When Li3AlP2 [Ibam] is calculated with HSE06, the calculated band gap is 2.1 eV. In experiments on Li3AlP2 (orthorhombic, Cmce), the band gap is 2.75 eV (approximate value).
We ran r2SCAN on tetragonal Li₂SrRh₂ [I4/mmm, no. 139] and found that its crystal density is 5.42 g/cc, its cohesive energy of the solid is 3.12 eV/atom and its electronic density of states at the Fermi level N(EF) is 0.84 per eV per atom.
When a 2D sheet of delta-GaSe (layer count 4) is calculated with r2SCAN+D3(BJ), the cleavage energy is 0.3 J/m².
When chalcopyrite MgSiAs₂ [I-42d, no. 122] is calculated with r2SCAN+rVV10, the calculated band gap is 1.4 eV. Measurements on it find a band gap of 1.83 eV.
When tetragonal Hg₃(BF₄)F [I-4, no. 82] is calculated with optB86b-vdW, the net magnetization is 0.0 Bohr magnetons per atom.
We ran r2SCAN on MnTeO4 [Cm] and found that its net magnetization is 0.7 Bohr magnetons per atom.
When TaTc3 [Fm-3m] is calculated with r2SCAN, the mean atomic volume is 15 Å^3/atom.
We ran r2SCAN on hexagonal Dy₂NiAs₂ [P6₃/mmc, no. 194] and found that its ΔHf is -1.4 eV/atom.
When tetragonal Rb₂PdH₄ [P4₂/mnm, no. 136] is calculated with r2SCAN, the mean atomic volume is 21 Å^3/atom. Measurements on it find a volume of 20.60 Å³/atom (diffraction).
When tetragonal CaYRh₄Sn₂ [P4/mmm, no. 123] is calculated with r2SCAN, the highest magnetic moment on any atom is 0.16 Bohr magnetons, the magnetization is 0.05 T and the unsigned degree of spin polarisation at EF is 22 %.
We ran HSEsol on InAlSnCl6 [Pna21] and found that its net magnetization is 0.0 Bohr magnetons per atom.
We ran r2SCAN+rVV10 on orthorhombic Cs₂ZnSiS₄ [Imm2, no. 44] and found that its ΔHf is -1.3 eV/atom.
When monoclinic LiPt₂O₃(OH)₃ [Cm, no. 8] is calculated with r2SCAN+D4, the calculated band gap is 2.2 eV.
When orthorhombic perovskite FeTiO₃ is calculated with r2SCANh, the highest magnetic moment on any atom is 3.46 Bohr magnetons, the magnetization is 0.00 T and the magnetic energy difference ΔE = E_other − EFM (lowest-energy other order) is -23 meV per magnetic atom. In experiments on FeTiO3 (ilmenite, R-3), the ordered moment is 4 μB (for Fe).
When cubic Fe₃Si [Pm-3m, no. 221] is calculated with r2SCAN, the highest magnetic moment on any atom is 2.65 Bohr magnetons, the magnetization is 1.90 T, the unsigned degree of spin polarisation at EF is 5 % and the magnetic energy difference ΔE = E_other − EFM (lowest-energy other order) is 131 meV per magnetic atom. As measured, Fe3Si (Fm-3m) has an ordered moment of 1.2 μB (for Fe) and a saturation magnetisation of 1.24 T.
We ran r2SCAN on CaC2-type LuC₂ and found that its ρλ figure of merit for basal-plane transport is 11.38 10⁻¹⁶ Ω m² and its (ρλ)_c is 7.658 10⁻¹⁶ Ω m².